Calculated properties

PBEsol+D3(BJ) predicts that tetragonal Cu2GaBTe4 [I-4] has a volume of 23 Å^3/atom.
HSE06+D3 gives CSe2 [R-3m] a volume of 35 Å^3/atom.
r2SCAN+D3(BJ) gives CsAgO2 [C2/c] a volume of 24 Å^3/atom.
GAM gives monoclinic Ga2STe2 [Cc] a volume of 32 Å^3/atom.
r²SCAN gives monoclinic AcLuO2Se [C2/m] a volume of 20 Å^3/atom.
r2SCAN+rVV10 gives SbOF3 [P21/m] a volume of 13 Å^3/atom.
MACE-MPA-0 (machine-learned potential) predicts that orthorhombic InAl4P4As [Imm2] has a volume of 22 Å^3/atom.
r²SCAN predicts that orthorhombic Pb2Mg2STe2Se [Amm2] has a volume of 30 Å^3/atom.
SevenNet-l3i5 (machine-learned potential) predicts that orthorhombic CaPbCu4O6 [Pmm2] (periodic 1/1 multilayer) has a volume of 14 Å^3/atom.
r²SCAN predicts that tetragonal Ca4Hg3Sb [I4/mmm] has a volume of 27 Å^3/atom.
r2SCANh predicts that orthorhombic TiPoO4 [Pnna] has a volume of 12 Å^3/atom.
r²SCAN predicts that orthorhombic rubidium hexafluorogermanate [Fdd2] has a volume of 19 Å^3/atom. In the lab, Rb2GeF6 (P63mc) shows a volume of 16.35 Å³/atom (diffraction).
r²SCAN predicts that monoclinic Pd6Au3In [P2_1/m] has a volume of 16 Å^3/atom.
r²SCAN predicts that MnAl [Pmma] has a volume of 14 Å^3/atom.
r²SCAN gives rhombohedral LaSc5 [R32] a volume of 27 Å^3/atom.
HSE06 gives tetragonal TiZrBi [P4/nmm] a volume of 22 Å^3/atom.
PBEsol gives tetragonal Si3C2Ge [I-4m2] ((100)-plane biaxial strain: +1.5%) a volume of 13 Å^3/atom.
PBEsol predicts that rhombohedral copper aluminium disulphide [R-3m] has a volume of 18 Å^3/atom. Experimentally, CuAlS2 (I-42d) has a volume of 18.38 Å³/atom (diffraction).
r2SCAN+rVV10 gives monoclinic germanium antimonide [C2/m] a volume of 28 Å^3/atom.
r2SCAN+rVV10 gives trigonal Nb3ICl7 [P3m1] a volume of 25 Å^3/atom.
PBEsol predicts that cubic RbCaIrH6 [F-43m] has a volume of 13 Å^3/atom.
r²SCAN predicts that tetragonal Fe5Ga3Ge2 [P4/mmm] has a volume of 13 Å^3/atom.
r²SCAN gives orthorhombic Zr2TiRh5 [Pbam] a volume of 16 Å^3/atom.
r²SCAN predicts that tetragonal Ni2CuAuN [P4/mmm] has a volume of 11 Å^3/atom.